First-principles data

We ran r2SCAN on In₂RhBa₆ [P2₁/c] and found that its site moments (Rh) is 0.09 μB and its site moments (In) is 0.40 μB.
We ran r2SCAN on VNpSr₂O₆ [P2₁/c] and found that its site moments (Np) is 1.96 μB and its site moments (V) is 1.37 μB.
When CuBa₂TlO₅ [P4/mmm] is calculated with r2SCAN, the site moments (Cu) is -0.07 μB.
When KCu2UBr8 [P-1] is calculated with r²SCAN+U, the site moments (Cu) is -0.28 μB and the site moments (U) is 1.94 μB.
We ran r²SCAN+U on Ga₄Mn₃CaO₁₂ [Im3̄] and found that its site moments (Mn) is 3.28 μB and its site moments (O) is -0.06 μB.
When TiTa3Fe8 [R3m] is calculated with r2SCAN, the site moments (Ti) is -0.87 μB.
We ran r2SCAN on FeCrNb₂ [P4/mmm] and found that its site moments (Nb) is -0.40 μB, its site moments (Cr) is 0.78 μB and its site moments (Fe) is 1.81 μB.
We ran r²SCAN+rVV10 on Mo₃VSe₈ [P6̄m2] and found that its site moments (V) is 1.03 μB.
We ran r2SCAN on PtZrSc₂ [Cmcm] and found that its site moments (Sc) is 0.06 μB, its site moments (Zr) is 0.08 μB and its site moments (Pt) is 0.03 μB.
We ran r2SCAN on Ruddlesden-Popper Ru₂Ca₃O₇ and found that its site moments (Ru) is 1.13 μB. As measured, it has an ordered moment of 1.73 μB (bilayered Ruddlesden-Popper n=2, field-induced ferromagnetic state, single crystal, for Ru, magnetisation).
We ran r2SCAN on V₄Y₃EuO₁₆ [C222] and found that its site moments (Eu) is 5.92 μB.
We ran r²SCAN+U on KCr(CO3)2 [R-3] and found that its site moments (Cr) is 2.47 μB.